Computed values

L12 Pt$_{3}$Cr by RPBE -> spin moment of Cr 2.84 μB, spin moment of Pt 0.07 μB [lab value: ordered moment 2.88 μB (for Cr, polarized neutron diffraction), ordered moment 0.27 μB (Cu3Au type, for Pt, ordered state)]
orthorhombic Cr$_{7}$C$_{3}$ by HSEsol -> spin moment of Cr 2.81 μB